Calculated properties

Ti2In (space group #63) was studied in r²SCAN+SOC, where its cell volume per atom equals 18 A^3/atom.
Within DFT (r2SCAN), Sc2Ir12B7 (space group #174) (remark: metallic, and in good metals electrons carry most of the heat) is found to have a bulk-to-shear modulus ratio of 4.20, a speed of sound (longitudinal) of 4.90 km/s, a S-wave velocity V_S of 2.08 km/s, an average elastic wave velocity v_m of 2.36 km/s, a Debye temperature of 303 K and a minimum lattice thermal conductivity of 0.94 W/(m K).
P on S's site in rock-salt CdS (space group Fm-3m) was studied in r²SCAN with HSE06 band edges, where its acceptor ionization energy (0/-1) equals 0.88 eV and its trap depth E_c − E_t (0/-1) equals 0.36 eV. In experiments on CdS (P63mc), the defect level above the valence band is 600 meV (for P, acceptor, deeper of two listed levels) and the defect level above the valence band is 0.13 eV (for P, acceptor, activation energy, P-ion-implanted n-type CdS, residual damage).
Within r²SCAN+rVV10, S-Si glass (42 at.% Si, balance S) (remark: a learned potential made the glass) is found to have a mass per unit volume of 1.794 g/cm^3, a Young's modulus of 20.359 GPa, a mean number of nearest neighbours of 2.843, an average bond length of 2.182 angstrom and a formation energy of -0.503 eV atom⁻¹.
MnCo5Ga6 (space group #71) was studied in DFT (r2SCAN), where its K_0 equals 165 GPa.
Within SCAN+rVV10, alpha-As2Te3 (+4.5% [001]/[010] shear strain) is found to have a calculated minimum direct energy gap of 0.460 eV. As measured, unstrained As2Te3 (C2/m) has a band gap of 1.0 eV (298 K).
Within r²SCAN-L, zinc-blende InBi is found to have a cell volume per atom of 39 A^3/atom. Experiment gives InBi (P4/nmm) a volume of 29.88 Å³/atom (diffraction).
BaScSe2F (space group #123) (at the lattice parameters of BaScS2F) was studied in hybrid DFT (HSE06), where its calculated E_g equals 1.6 eV.
Ca4Rh7P6 (space group #229) was studied in DFT (r2SCAN), where its unscreened Drude ħω_p equals 1.93 eV, its lowest plasmon energy equals 17.24 eV, its α_s (opaque sample) equals 45 %, its fraction of daylight transmitted by a 10-nm-thick film equals 21 % and its avg. Im ε_inter for λ from 800 to 2500 nm equals 33.
La2CdPtO6 (space group #14) was studied in DFT (r2SCAN), where its per-atom electron population of the occupied La(5d) states equals 1.2, its mean energy of the filled lanthanum 5d states measured from the valence band edge equals -3.38 eV, its per-atom electron population of the occupied La(4f) states equals 0.2, its mean energy of the filled lanthanum 4f states measured from the valence band edge equals -2.33 eV, its per-atom electron population of the occupied Cd(4d) states equals 9.9 and its mean energy of the filled cadmium 4d states measured from the valence band edge equals -7.43 eV.
Within MACE-MPA-0 (machine-learned potential), Hf2IrAl3 (space group #166) (remark: without LO-TO splitting) is found to have a highest-frequency Γ mode without LO–TO splitting of 390 cm⁻¹.
Zn2Al2S5 (space group #4) was studied in hybrid DFT (HSE06), where its clamped-ion dielectric permittivity ε(∞) equals 4.69, its refractive index equals 2.16, its optical birefringence equals 0.019, its reflectance R (hν < E_g) equals 0.135 and its electronic part of the polarisability (α_el) equals 24.6 Å³ per formula unit.
Ga3AlSe3S (space group P3m1) was studied in DFT-LDA, where its calculated E_g equals 1.1 eV.
Within r²SCAN and r²SCAN+rVV10, Sn3TeS8 (space group #166) is found to have a wavenumber of the highest-lying longitudinal polar phonon of 351 cm⁻¹.
N_{O} in Ba2FeNbO6 (space group #225) (on 1 of 24 sublattice sites) was studied in N12 (remark: not the ground state; doubtful: the moment doesn't fit the electron count, so bands are partly filled on this k-mesh), where its net spin magnetization integrated over the cell equals 18.11 μ_B and its maximum local spin moment equals 3.854 μ_B.
ZnIn3As3Te (space group R3m) was studied in r²SCAN+rVV10, where its cell volume per atom equals 28 A^3/atom.